According to DFT-r2SCAN, FeNaAs [#129] has a max. atomic moment of 2.96 μ_B and a magnetization of 0.00 T. When it is measured, the ordered moment is 0.17 μB (for Fe).

According to DFT-r2SCAN, Pd4KF4 [#65] (remark: the magnetic order is undecided) has a max. atomic moment of 0.88 μ_B, a magnetization of 0.33 T, an absolute spin polarisation at the Fermi level of 91 % and a lowest energy among non-FM spin configurations, referenced to FM of 0.0 meV per magnetic atom.